Computed values

Pt$_7$Na$_3$B$_2$ in R$\bar{3}$m by DFT-r2SCAN => V/N 16 Å³/atom
TiTaC2 in R-3m by DFT-r2SCAN => V/N 11 Å³/atom
TiHfPb$_2$O$_6$ in Amm2 by SevenNet-0 (machine-learned potential) => V/N 14 Å³/atom
VSnCsO$_4$ in P$\bar{3}$m1 by r2SCAN+rVV10 => V/N 22 Å³/atom
AgCs$_2$SbBr$_6$ double perovskite by PET-OMAD-S (machine-learned potential) => V/N 34 Å³/atom
ZrTaC$_2$ in P4/mmm by PET-MAD-S 1.6 (machine-learned potential) => V/N 12 Å³/atom
Gd$_5$Rb$_{17}$O$_{16}$ in P$\bar{1}$ by DFT-r2SCAN => V/N 25 Å³/atom
AlRh$_2$Sc in Fm$\bar{3}$m by DFT-r2SCAN => V/N 15 Å³/atom
K in P6$_3$/mmc by DFT-r2SCAN => V/N 79 Å³/atom [lab value: K (Im-3m): volume = 75.62 Å³/atom (diffraction)]
rutile PtO2 in P42/mnm by MACE-MPA-0 (machine-learned potential) => V/N 11 Å³/atom
CuCa$_2$N$_2$ in I4/mmm by DFT-r2SCAN => V/N 15 Å³/atom
Th$_3$Se$_4$ in I$\bar{4}$3d by DFT-r2SCAN => V/N 25 Å³/atom
CuO in P42/m by DFT-r2SCAN => V/N 10 Å³/atom [lab value: CuO (C2/c): volume = 10.13 Å³/atom (diffraction)]
BN in Fmm2, -1.5% biaxial strain in the (010) plane by DFT (LDA) => V/N 8 Å³/atom [lab value: unstrained BN (F-43m): volume = 5.91 Å³/atom (diffraction)]
Li8S3O in Pm-3m by PET-MAD-S 1.6 (machine-learned potential) => V/N 13 Å³/atom
Y$_2$CeSi$_2$ in P4/mbm by DFT-PBE => V/N 24 Å³/atom
YHI in R$\bar{3}$m by r2SCAN+rVV10 => V/N 23 Å³/atom
Rh$_4$Y$_{13}$Sb$_9$Te$_4$ in P$\bar{1}$ by DFT-r2SCAN => V/N 28 Å³/atom
Na$_3$AsS$_4$ in P$\bar{4}$2$_1$c by DFT-PBEsol => V/N 21 Å³/atom
KBiF₄ in P4/mmm by DFT-r2SCAN => V/N 16 Å³/atom
B8 AlP by DFT-r2SCAN => V/N 16 Å³/atom
B$_2$PSb in R3m by MACE-MPA-0 (machine-learned potential) => V/N 15 Å³/atom
AsTeI in P3m1 by r2SCAN+rVV10 => V/N 32 Å³/atom
Ta2CP in P63/mmc by DFT-r2SCAN => V/N 13 Å³/atom
CuCoMnF₆ in P2₁ by r2SCAN+U => V/N 12 Å³/atom
rock-salt CsF in Fm-3m by DFT-PBE => V/N 28 Å³/atom [lab value: volume = 27.11 Å³/atom (diffraction)]
VTaB2 in P-6m2 by MACE-MPA-0 (machine-learned potential) => V/N 13 Å³/atom
Tl$_2$LiKO$_4$ in I$\bar{4}$2m by DFT-r2SCAN => V/N 16 Å³/atom
Lu$_4$La$_2$O$_9$ in C2/m by DFT-HSE06 => V/N 14 Å³/atom
galena (PbS), +2% biaxial strain in the (001) plane by DFT-PBE => V/N 28 Å³/atom [lab value: unstrained PbS (Fm-3m): volume = 26.06 Å³/atom (250 K, diffraction)]
Zn$_2$Cd$_5$SSe$_6$ in R3m, +1.5% biaxial strain in the (10-10) plane by Stillinger-Weber (force field) => V/N 26 Å³/atom
S$_2$Cl$_4$O$_3$ in P$\bar{3}$ by r2SCAN+D4 => V/N 24 Å³/atom